DFT results

When intermetallic ScMn$_6$Ga$_6$ (space group Imm2) is calculated with r2SCAN, the energy above hull (E$_{hull}$) is 27 meV per atom, the energy of cohesion is 3.39 eV atom⁻¹, the D(E$_F$) is 0.46 per eV per atom, the γ$_{bare}$ is 14.0 mJ/(mol K²) and the ρ$_{calc}$ is 6.66 g/cm3.
When intermetallic La$_2$Ir$_7$Al$_{12}$ (space group P$\bar{6}$) is calculated with r2SCAN, the energy above hull (E$_{hull}$) is 17 meV per atom, the energy of cohesion is 5.73 eV atom⁻¹, the D(E$_F$) is 0.20 per eV per atom, the γ$_{bare}$ is 9.9 mJ/(mol K²), the ρ$_{calc}$ is 9.32 g/cm3 and the SOC-corrected formation energy is -0.920 eV atom⁻¹.
When TiNiAs (space group Pnma) is calculated with r2SCAN+DMFT at 600 K with a fixed double counting, the spectral weight on magnetic ions normalised to the total at the poorer edge of the DMFT energy gap, assigned 0 if there is no gap or a broad band sets it is 0.00 % and the electronic heat capacity coefficient by DMFT is 5.19 mJ/(mol K²).
We ran r2SCAN on TiNiPd2 (space group P4/mmm) and found that its energy above hull (E$_{hull}$) is 51 meV per atom, its energy of cohesion is 4.93 eV atom⁻¹, its D(E$_F$) is 0.26 per eV per atom, its γ$_{bare}$ is 2.40 mJ/(mol K²) and its ρ$_{calc}$ is 9.69 g/cm3.
When Ti$_2$Fe$_3$Sb$_2$ (titanium iron antimonide) (space group R3m) is calculated with r2SCAN, the constant-volume heat capacity (Cv, 50 K) is 28.0 J/(mol K), the constant-volume heat capacity (Cv, 100 K) is 91.0 J/(mol K), the constant-volume heat capacity (Cv, 200 K) is 145.6 J/(mol K), the constant-volume heat capacity (Cv, 298 K) is 160.3 J/(mol K), the constant-volume heat capacity (Cv, 600 K) is 170.8 J/(mol K) and the constant-volume heat capacity (Cv, 1000 K) is 173.6 J/(mol K).
In the lab, Co2Y (Fd-3m) shows a Sommerfeld coefficient of 36.3 mJ/(mol K²). When C15 Co$_2$Y is calculated with PBEsol+DMFT, the coefficient of the T-linear term in the electronic heat capacity is 11.787 mJ/(mol K²).
We ran r2SCAN+rVV10 on GeVSe3 (space group P21/m) and found that its energy above hull (E$_{hull}$) is 47 meV per atom, its energy of cohesion is 4.02 eV atom⁻¹, its D(E$_F$) is 0.08 per eV per atom, its γ$_{bare}$ is 1.00 mJ/(mol K²) and its ρ$_{calc}$ is 5.52 g/cm3.
We ran r2SCAN, harmonic on intermetallic HfPtAu (space group P4/nmm) and found that its r2SCAN phonon entropy S$_{ph}$(298 K) is 130.8 J/(mol K), its ω$_{max}$(Γ) (r2SCAN, no LO-TO splitting) is 156 cm-1, its largest imaginary phonon frequency (r2SCAN, given as negative, 0 if none) is 0 cm-1, its lowest Γ-point optical phonon frequency (r2SCAN, negative if imaginary) is 70 cm-1, its r²SCAN mean phonon frequency is 106 cm-1 and its phonon zero-point energy computed with the r2SCAN functional is 19.7 meV per atom.
We ran r2SCAN on Ba4Ga2Al3 (space group C2/m) and found that its energy above hull (E$_{hull}$) is 93 meV per atom, its energy of cohesion is 3.04 eV atom⁻¹, its D(E$_F$) is 0.73 per eV per atom, its γ$_{bare}$ is 15.48 mJ/(mol K²) and its ρ$_{calc}$ is 4.36 g/cm3.
We ran r2SCAN on intermetallic Ba$_2$Mg$_3$Ga$_2$ (space group C2/m) and found that its energy above hull (E$_{hull}$) is 45 meV per atom, its energy of cohesion is 2.41 eV atom⁻¹, its D(E$_F$) is 0.46 per eV per atom, its γ$_{bare}$ is 7.63 mJ/(mol K²) and its ρ$_{calc}$ is 3.83 g/cm3.
We ran r2SCAN on intermetallic FeRh$_2$Ir$_9$ (space group P4/mmm) and found that its energy above hull (E$_{hull}$) is 22 meV per atom, its energy of cohesion is 6.67 eV atom⁻¹, its D(E$_F$) is 0.88 per eV per atom, its γ$_{bare}$ is 24.8 mJ/(mol K²), its ρ$_{calc}$ is 19.72 g/cm3 and its SOC-corrected formation energy is -0.047 eV atom⁻¹.
We ran r2SCAN on Y$_4$CSe (space group P2/m) and found that its energy above hull (E$_{hull}$) is 87 meV per atom, its energy of cohesion is 5.29 eV atom⁻¹, its D(E$_F$) is 0.49 per eV per atom, its γ$_{bare}$ is 6.96 mJ/(mol K²) and its ρ$_{calc}$ is 4.73 g/cm3.
When MoTe2 (space group P63mc) (on the lattice of ZrTe2) is calculated with PBEsol+DMFT, the coefficient of the T-linear term in the electronic heat capacity is 14.013 mJ/(mol K²).
When Ru$_2$Ni$_9$As (ruthenium nickel arsenide) (space group P4/mmm) is calculated with PBEsol+DMFT, the coefficient of the T-linear term in the electronic heat capacity is 64.58 mJ/(mol K²).
When V$_{12}$MoGe$_3$ (vanadium molybdenum germanide) (space group Pmmm) is calculated with r2SCAN, the energy above hull (E$_{hull}$) is 16 meV per atom, the energy of cohesion is 4.88 eV atom⁻¹, the D(E$_F$) is 0.95 per eV per atom, the γ$_{bare}$ is 36.0 mJ/(mol K²) and the ρ$_{calc}$ is 7.15 g/cm3.
We ran harmonic phonons (r2SCAN+U, with PBEsol+U's Born charges) on Lu$_2$Mo$_2$O$_7$ (lutetium molybdenum oxide) (space group I4$_1$/a) (element: Lu) and found that its high-to-low edge ratio of the lowest vibrational band gap in r2SCAN with a Hubbard U correction (1 if no gap exists) is 1.02, its zero-point vibrational energy (ZPVE) calculated with r2SCAN+U is 62.3 meV per atom, its phonon entropy at 298 K calculated with r²SCAN+U is 244 J/(mol K), its harmonic isochoric heat capacity at 298 K from r2SCAN with a Hubbard U correction is 214 J/(mol K), its Lu-projected mean phonon frequency from r2SCAN+U is 103 cm-1 and its r2SCAN+U mean force constant of Lu is 166 N/m.
We ran r2SCAN+rVV10 on SnP$_2$Se$_6$ (space group R3) and found that its constant-volume heat capacity (Cv, 50 K) is 81.9 J/(mol K), its constant-volume heat capacity (Cv, 100 K) is 140.4 J/(mol K), its constant-volume heat capacity (Cv, 200 K) is 187.2 J/(mol K), its constant-volume heat capacity (Cv, 298 K) is 204.3 J/(mol K), its constant-volume heat capacity (Cv, 600 K) is 218.7 J/(mol K) and its constant-volume heat capacity (Cv, 1000 K) is 222.3 J/(mol K).
When ZrVCN (space group R$\bar{3}$m) is calculated with PBEsol+DMFT, the coefficient of the T-linear term in the electronic heat capacity is 5.912 mJ/(mol K²).
When intermetallic V$_8$Ag (space group I4/mmm) is calculated with PBEsol+DMFT, the coefficient of the T-linear term in the electronic heat capacity is 31.599 mJ/(mol K²).
We ran r2SCAN+rVV10 on a-In$_{12.2}$Sn$_{10.6}$Ga$_{9.1}$Zn$_{7.5}$O$_{60.6}$ (remark: a learned potential made the glass) and found that its phonon entropy at room temperature is 2.54 k_B per atom and its zero-point energy per atom is 64.8 meV per atom.
When intermetallic Rh$_2$HfGa (space group P4/mmm) is calculated with r2SCAN, the energy above hull (E$_{hull}$) is 84 meV per atom, the energy of cohesion is 5.92 eV atom⁻¹, the D(E$_F$) is 0.36 per eV per atom, the γ$_{bare}$ is 3.36 mJ/(mol K²), the ρ$_{calc}$ is 12.29 g/cm3 and the SOC-corrected formation energy is -0.897 eV atom⁻¹.
When Cs$_2$NiO$_2$ (cesium nickel oxide) (space group I4/mmm) is calculated with r2SCAN+U+rVV10, the constant-volume heat capacity (Cv, 50 K) is 57.0 J/(mol K), the constant-volume heat capacity (Cv, 100 K) is 86.0 J/(mol K), the constant-volume heat capacity (Cv, 200 K) is 103.0 J/(mol K), the constant-volume heat capacity (Cv, 298 K) is 110.5 J/(mol K), the constant-volume heat capacity (Cv, 600 K) is 120.0 J/(mol K) and the constant-volume heat capacity (Cv, 1000 K) is 123.0 J/(mol K).
In the lab, Mg (P63/mmc) shows an electron–phonon coupling constant of 0.29 (hcp, tunnelling, proximity tunnel effect) and a Sommerfeld coefficient of 1.3 mJ/(mol K²) (from the heat capacity). When hcp Mg is calculated with r2SCAN, the dimensionless electron–phonon coupling (EPC) strength λ is 0.23, the percentage of the electron-phonon coupling constant λ from the three lowest branches is 38 %, the superconducting critical temperature T$_c$ is 0.00 K, the superconducting critical temperature T$_c$ (anisotropic calculation) is 0.00 K, the renormalized Sommerfeld coefficient γ$_0$(1 + λ$_{ep}$) is 1.1 mJ/(K² mol of formula units) and the total DOS at the Fermi level (both spins) is 0.38 per eV per atom.
When AlCuTeS (space group Cc) is calculated with a learned potential, quasi-harmonic to first order, at constant pressure, on a structure that the potential relaxed and DFT didn't, the C$_p$ at room temperature (MLIP) is 90.8 J/(mol K).